WSe2 [P31m] / PBE / atomic volume 25.1 A^3/atom; vs expt.: WSe2 (P63/mmc): volume 20.26 Å³/atom (diffraction)